Computed values

With DFT-PBE, we obtain for tetra-auricupride (CuAu) a volume of 15.0 Å³/atom. As measured, it has a volume of 14.39 Å³/atom (diffraction).

Calculations on ordered In₀.₅Ga₀.₅P (space group P3m1) with DFT-PBEsol yield a bulk modulus of 73 GPa.

With DFT-PBEsol, we obtain for CuAu-ordered Ga₀.₅Al₀.₅As (uniaxial strain ∥ [001]: -1.2%) a mean transverse strain of 0.394 %.

Calculations on a sheet of BiInTe3 (space group C2/m) (2 layers) with PBEsol+D3(BJ) (remark: doubtful: it includes the strain energy of another functional's geometry) yield a cleavage energy of 0.79 J/m2.

Calculations on Mg4ZnTe5 (space group R3m) with DFT (r2SCAN) yield a net magnetic moment of 0.00 μB/atom.

With DFT (r2SCAN), we obtain for rock-salt ZrN a density of 7.25 g/cm³, an energy above competing phases of -76 meV/atom, a cohesive energy of 7.18 eV/atom and a states at Fermi level of 0.32 per eV per atom. As measured, ZrN (Fm-3m) has a density of 7.35 g/cm³ (fcc) and a cohesive energy of 7.25 eV per atom (NaCl type).

Calculations on Au (space group Fm-3m) with PW91 yield a density of states within about 0.2 eV of the Fermi level of 0.292 states/eV per atom, a mean Fermi velocity of 13.31 10⁵ m/s, a Drude plasma energy (mean over directions) of 8.734 eV and a resistivity times mean free path, ρλ (mean over directions) of 8.693 10⁻¹⁶ Ω m². Experiment gives it a plasma energy of 8.7 eV.

With the Bethe-Salpeter equation (on r2SCAN's bands), we obtain for Ba2PbO3 (space group Immm) a height of the first bright exciton above the lowest singlet of 0.000 meV.

With DFT-PBE, we obtain for Cs₆Pr₄Te₉ (space group P2/m) (remark: 4f moments left out) a net magnetic moment of 0.00 μB/atom.

With PET-OMat-S+D3(BJ) (machine-learned potential), we obtain for Ga2AlBN4 (space group P-42m) (remark: without LO-TO splitting) a highest zone-center phonon frequency of 751 cm-1.

With HSEsol, we obtain for Ag₂SiP₂ (space group I-42d) a net magnetic moment of 0.00 μB/atom.

With DFT-PBEsol, we obtain for zinc-blende AlAs (space group F-43m) a density of 3.684 g/cm³, a lattice constant a of 5.685 Å and a mean distance from the Al site to its 4 nearest neighbours of 2.462 Å. Experiment gives it a density of 3.79 g/cm³ (298 K) and a = 5.662 Å (cubic).